First-principles data

optB88-vdW gives kotulskite (palladium monotelluride) (-3.6% uniaxial strain along [0001]) a density of states within about 0.2 eV of the Fermi level of 0.551 states/eV per atom, a mean Fermi velocity of 5.603 10⁵ m/s, an energy relative to the unstrained cell of 8.730 meV/atom and a uniaxial stress, positive in tension of -3.478 GPa.
hybrid DFT (HSE06) predicts that GeSi2N4 (Imma) has a calculated widest gap near the Fermi level of 3.240 eV and a calculated gap between filled and empty levels of 3.240 eV.
r2SCAN+rVV10 gives Cs<sub>2</sub>Sn<sub>2</sub>IBr<sub>5</sub> (#127) a calculated band gap of 0.6 eV. When Cs2Sn2IBr5 (alloy, Pm-3m) is measured, the band gap is 1.71 eV (diffuse reflectance).
WC gives Rb<sub>2</sub>CaH<sub>2</sub>Cl<sub>2</sub> (#123) an electron effective mass of 0.87 m_e.
rigid-ion Morse (force field) predicts that CaZnO<sub>2</sub> (calcium zinc oxide) (#141) has a lowest optical phonon at the zone centre (negative if imaginary) of -151.3 cm⁻¹.
r2SCAN+rVV10 predicts that K<sub>2</sub>TaNbO<sub>6</sub> (potassium tantalum niobium oxide) (#123) (+2.4% shear strain between [100] and [001]) (remark: doubtful) has a hole mass (harmonic mean over directions) of 1.618 m_e.
DFT (r2SCAN) gives LaTiRuO6 (P42/m) a largest atomic moment of 1.41 μB, a magnetisation of 0.00 T and a lead of parallel spins over the best other order of -129 meV per magnetic atom.
PET-OMAD-S (machine-learned potential) gives HfPtSi (hafnium platinum silicide) (#62) a shear modulus (Hill average) of 93.20 GPa, a Young's modulus (Hill average) of 239.8 GPa, a Poisson's ratio (Hill average) of 0.287, a longitudinal speed of sound in a polycrystal of 4.704 km/s, a transverse speed of sound in a polycrystal of 2.572 km/s and an elastic Debye temperature of 340.4 K.
DD-r2SCANH gives tetragonal potassium tetrahydridoborate an excess of the least direct gap over the band gap by DD-r2SCANH of 0.02 eV.
DFT (r2SCAN) predicts that BaB<sub>2</sub>O<sub>3</sub>F<sub>2</sub> (#5) has a calculated band gap of 7.0 eV.
rSCAN predicts that TiSi<sub>2</sub>C<sub>3</sub> (#119) (remark: doubtful: it includes the strain energy of another functional's geometry) has a formation energy of -0.2 eV/atom.
DFT-PBE predicts that the (11-20) Al<sub>2</sub>CS surface (#166) (6.4 Å film) has a mean distance to the nearest neighbour of 2.088 Å, a distance between the film's outermost nuclei of 5.209 Å and a shortest distance between two atoms of 1.974 Å.
rev-vdW-DF2 predicts that scheelite-type sodium technetate(VII) has a density of 3.69 g/cm³ and an energy above competing phases of -142 meV/atom.
r2SCAN+U predicts that Ni<sub>5</sub>O<sub>4</sub>(AsO<sub>4</sub>)<sub>2</sub> (#5) has a formation energy of -1.1 eV/atom.
hybrid DFT (HSE06) predicts that Tl<sub>3</sub>TaS<sub>4</sub> (thallium tantalum sulfide) (#217) has a formation energy of -0.8 eV/atom.
DFT (r2SCAN) gives K<sub>3</sub>Cu<sub>3</sub>P<sub>2</sub> (potassium copper phosphide) (#166) a calculated band gap of 1.4 eV.
DFT-PBEsol gives face-centered cubic palladium a lattice constant a of 3.878 Å, a density of 12.12 g/cm³, a mean distance to the nearest neighbour of 2.742 Å and a mean distance from Pd to its 12 nearest neighbours of 2.742 Å. Measurements on it find a = 3.89 Å (native mineral) and a density of 12 g/cm³ (cubic, 293 K).
DFT-PBE predicts that B3P2Sb (I-4m2) (remark: doubtful) has an electron effective mass of 0.34 m_e.
DFT-PBE predicts that the Ta-Os-Cu compound Ta<sub>5</sub>Os<sub>2</sub>Cu (#166) has a magnetic moment of 0.0 μB/atom.
DFT (r2SCAN) gives the Gd-Pd-Bi compound GdPdBi (#216) a bulk modulus of 84 GPa.
r2SCAN+rVV10 gives GaTeF (#58) a lowest optical vibration at Γ of 26 cm⁻¹ and a highest vibration at Γ, with the longitudinal shift of 609 cm⁻¹.
DFT (r2SCAN) gives ReO3-type CaHfF<sub>6</sub> a density of 3.60 g/cm³, an energy above competing phases of 27 meV/atom and a cohesive energy of 5.86 eV/atom.
r2SCAN+rVV10 predicts that KRuO<sub>3</sub> (potassium ruthenium oxide) (#148) has a calculated least direct gap of 0.91 eV.
DFT-PBE predicts that CaCo<sub>2</sub>Ge<sub>2</sub> (calcium cobalt germanide) (#139) (no spin) has a calculated band gap of 0.0 eV.
DFT (r2SCAN) gives CaBe2Ge2-type UCo<sub>2</sub>P<sub>2</sub> a volume of 14 Å³/atom.
DFT-PBE gives the Mg-Pt-Sn compound MgPtSn (#216) a formation energy of -0.7 eV/atom.
DFT-PBEsol gives α-TiPt a density of states within about 0.2 eV of the Fermi level of 0.991 states/eV per atom and a mean Fermi velocity of 3.369 10⁵ m/s.
hybrid DFT (HSE06) predicts that Sn<sub>3</sub>GeTeS<sub>3</sub> (#31) has a calculated least direct gap of 1.37 eV.
MACE-MPA-0 (machine-learned potential) predicts that KNbS<sub>3</sub> (potassium niobium sulfide) (#160) has an elastic constant C11 of 63.38 GPa, an elastic constant C12 of 42.26 GPa, an elastic constant C13 of 23.99 GPa, an elastic constant C33 of 61.07 GPa and an elastic constant C44 of -3.22 GPa.
DFT-PBEsol predicts that CaTaN2 (P63/mmc) (wavelength: 555, thickness: 200) has a contrast of the reflectance between polarisations at 555 nm of 8 points.
DFT-PBEsol gives VSe (P63/mmc) (on the lattice of NiSe) a magnetic moment of 0.5 μB/atom.
hybrid DFT (HSE06) predicts that K<sub>2</sub>PtF<sub>6</sub> (potassium hexafluoroplatinate) (#164) has a calculated band gap of 4.7 eV.